Simulation summary

Calculations on Cu1 Ge3 Pt4 Y2 (#115) with r2SCAN meta-GGA yield an yttrium 4d occupation number per atom of 2.0, an occupied Y 4d band center relative to the Fermi level of -2.83 eV, a platinum 5d occupation number per atom of 9.0, an occupied Pt 5d band center relative to the Fermi level of -4.01 eV, a copper 3d occupation number per atom of 9.7 and an occupied Cu 3d band center relative to the Fermi level of -2.85 eV.
Calculations on C₁₇H₁₅BrO₂ (#4) with r2SCAN+rVV10 yield a splitting of the top two valence bands of 0.00 eV.
Calculations on the (10-10) surface of BaZn3(BO3)2F2 (P-3) (ending in ZnF (out of ZnBF) over O, B (out of ZnBF) and O, from the bulk band edges) with HSE06 hybrid DFT yield a CBM depth below vacuum of 2.90 eV.
Calculations on VSiSb (P4/nmm) with DFT (PBEsol) yield a formation energy of -0.38 eV/atom.
Calculations on Al1 Cs9 O4 (#140) with r2SCAN+rVV10 yield an avg. Bader vol. (Cs) of 73.0 Å^3, an avg. Bader vol. (Al) of 3.7 Å^3 and an avg. Bader vol. (O) of 18.6 Å^3.
Calculations on Na1 O8 S2 Y1 (#11) with r2SCAN meta-GGA yield a hole effective mass along a of 1.9 mₑ and an effective mass of holes along c* of 27 mₑ.
With PET-MAD-S 1.6 (machine-learned potential), we obtain for SrCaIrAuIn4 (P1) (+1% biaxial strain in the (001) plane) an average volume per atom of 24.0 Å³ per atom.
With HSE06 hybrid DFT, we obtain for Ag2 S1 Se2 Sn1 (#36) a calculated direct gap E_g^dir of 0.87 eV and a calculated band gap including spin-orbit coupling of 0.80 eV.
Calculations on Mg1 O13 P3 V3 (#4) with HSE06 hybrid DFT yield a magnitude of the largest V magnetic moment within atomic spheres of 1.57 μ_B.
With r2SCAN meta-GGA, we obtain for K4 O4 Si1 (#14) a shear modulus μ of 12.8 GPa, a Young modulus of 34.5 GPa, a Poisson's ratio (μ) of 0.35, a crystallographic density D_x of 2.62 g/cm3, a bulk modulus under hydrostatic loading of 38.5 GPa and an A_U of 2.2.
Calculations on Y4Cu2AgAl (R-3m) with r2SCAN meta-GGA yield a quadrupole asymmetry parameter for aluminum of 0.00, an Al quadrupolar coupling magnitude of 1.91 MHz and a maximum aluminum nuclear quadrupole resonance (NQR) frequency of 0.572 MHz.
Calculations on Mo3 N4 V1 (#187) with DFT-LDA (remark: doubtful: it includes the strain energy of another functional's geometry) yield a formation energy of -1.03 eV/atom.
As measured, Cr1 O4 Ta1 (alloy, P42/mnm) has a bulk modulus of 181 GPa. Calculations on Cr1 O4 Ta1 (#10) with r2SCAN+U yield a B_0 of 151 GPa.
With r2SCAN meta-GGA, we obtain for Au1 Sn6 Sr2 (#38) a resistivity × MFP, worst axis of 126 ×10⁻¹⁶ Ω m².
With r2SCAN meta-GGA, we obtain for F6 In3 Sc1 (#69) a hole effective mass along a of 1.8 mₑ, a hole mass along the b-axis of 1.8 mₑ and a hole mass parallel to the c-axis of 2.7 mₑ.
Calculations on pyrite FeS₂ (#205) (600 K) with r2SCAN meta-GGA yield a Λ_median of heat-carrying phonons of 22 nm, a v_median of heat-carrying phonons of 4.2 km/s and a median phonon scattering time for heat-carrying modes of 5.7 ps.